Computed values

Calculations on triclinic La6 O20 P4 Pb1 (space group P-1) with r2SCAN yield an electronic contribution to the dielectric constant of 3.63, a lowest optical phonon frequency ω_opt(Γ) of 21 cm-1 and a maximum phonon frequency ω_max at Γ (with NAC) of 1143 cm-1.

With r2SCAN+U and HSE06, we obtain for MgNi4O8 (space group R-3m) an electronic contribution to the dielectric constant of 6.60, an ionic dielectric constant of 3.52, a refractive index n of 2.57, a n_max − n_min of 1.106, an electronic zero-frequency reflectivity R(0) of 0.193 and a high-frequency polarizability α_∞ of 21.0 Å³ per formula unit.

Calculations on MgAl2Te4 (space group I-42m) with r2SCAN and r2SCAN+rVV10 yield an electronic contribution to the dielectric constant of 6.39, an ionic dielectric constant of 2.22, a refractive index n of 2.53, a n_max − n_min of 0.073, an electronic zero-frequency reflectivity R(0) of 0.188 and a high-frequency polarizability α_∞ of 34.3 Å³ per formula unit.

Calculations on Ca2Sn3O8 (space group P63mc) with r2SCAN yield an electronic contribution to the dielectric constant of 3.45, an ionic dielectric constant of 5.48, a refractive index n of 1.86, a n_max − n_min of 0.179, an electronic zero-frequency reflectivity R(0) of 0.090 and a high-frequency polarizability α_∞ of 19.8 Å³ per formula unit.

Calculations on AgCuGeF6 (space group P-31c) with HSE06 yield an electronic contribution to the dielectric constant of 2.29, a refractive index n of 1.51, a n_max − n_min of 0.035, an electronic zero-frequency reflectivity R(0) of 0.042 and a high-frequency polarizability α_∞ of 8.96 Å³ per formula unit.

With HSE06, we obtain for monoclinic O6 Ti1 V2 (space group Cm) an electronic contribution to the dielectric constant of 5.50, a refractive index n of 2.34, a n_max − n_min of 0.340, an electronic zero-frequency reflectivity R(0) of 0.162 and a high-frequency polarizability α_∞ of 14.1 Å³ per formula unit.

With HSE06, we obtain for triclinic Ga1 In1 S1 Se3 Zn1 (space group P1) an electronic contribution to the dielectric constant of 6.12, a refractive index n of 2.47, a n_max − n_min of 0.027, an electronic zero-frequency reflectivity R(0) of 0.180 and a high-frequency polarizability α_∞ of 26.0 Å³ per formula unit.

When NaV2O5 (Pmmn) is measured, the electronic permittivity is 4.9 (single crystal, along a, 300 K, oscillator fit to infrared reflectivity). With PBEsol+U, we obtain for alpha′-NaV2O5 (geometry from r2SCAN plus rVV10 nonlocal correlation) (remark: on the structure from r²SCAN+rVV10) an electronic contribution to the dielectric constant of 8.60.

Calculations on BaCaZnSb2 (space group Cmc21) with r2SCAN and r2SCAN+rVV10 yield an electronic contribution to the dielectric constant of 11.1, an ionic dielectric constant of 7.19, a refractive index n of 3.33, a n_max − n_min of 0.080, an electronic zero-frequency reflectivity R(0) of 0.290 and a high-frequency polarizability α_∞ of 28.6 Å³ per formula unit.

Calculations on rhombohedral F6 Fe1 Pd1 (space group R-3) with r2SCAN+U and HSE06 yield an electronic contribution to the dielectric constant of 3.23, an ionic dielectric constant of 3.62, a refractive index n of 1.80, a n_max − n_min of 0.065, an electronic zero-frequency reflectivity R(0) of 0.081 and a high-frequency polarizability α_∞ of 10.3 Å³ per formula unit.

Calculations on rhombohedral I6 O18 Rb2 Zr1 (space group R-3) with HSE06 yield an electronic contribution to the dielectric constant of 3.53, a refractive index n of 1.88, a n_max − n_min of 0.020, an electronic zero-frequency reflectivity R(0) of 0.093 and a high-frequency polarizability α_∞ of 49.4 Å³ per formula unit.

With r2SCAN+U+rVV10 and HSE06, we obtain for orthorhombic Cl9 Rb3 Ti2 (space group Cmc2_1) (remark: has imaginary modes) an electronic contribution to the dielectric constant of 2.97, an ionic dielectric constant of 4.37, a refractive index n of 1.72, a n_max − n_min of 0.067, an electronic zero-frequency reflectivity R(0) of 0.070 and a high-frequency polarizability α_∞ of 35.6 Å³ per formula unit.

With HSE06, we obtain for rhombohedral Mg1 O6 Pd1 Sr3 (space group R-3c) an electronic contribution to the dielectric constant of 4.17, a refractive index n of 2.04, a n_max − n_min of 0.068, an electronic zero-frequency reflectivity R(0) of 0.117 and a high-frequency polarizability α_∞ of 18.1 Å³ per formula unit.

Calculations on orthorhombic F2 O3 Se1 Zn2 (space group Pnma) with HSE06 yield an electronic contribution to the dielectric constant of 3.05, a refractive index n of 1.75, a n_max − n_min of 0.114, an electronic zero-frequency reflectivity R(0) of 0.074 and a high-frequency polarizability α_∞ of 9.31 Å³ per formula unit.

In the lab, O1 Sn1 (P4/nmm) shows a refractive index of 2.78 (at 589 nm). Calculations on orthorhombic O1 Sn1 (space group Cmce) with r2SCAN and r2SCAN+rVV10 (remark: has imaginary modes) yield an electronic contribution to the dielectric constant of 7.20, a refractive index n of 2.68, a n_max − n_min of 0.320, an electronic zero-frequency reflectivity R(0) of 0.209, a high-frequency polarizability α_∞ of 5.68 Å³ per formula unit and a largest ω_LO among the polar modes of 576 cm-1.

Calculations on triclinic P2 S7 (space group P-1) with r2SCAN and r2SCAN+rVV10 yield an electronic contribution to the dielectric constant of 5.11, an ionic dielectric constant of 1.04, a refractive index n of 2.26, a n_max − n_min of 0.361, an electronic zero-frequency reflectivity R(0) of 0.149 and a high-frequency polarizability α_∞ of 29.6 Å³ per formula unit.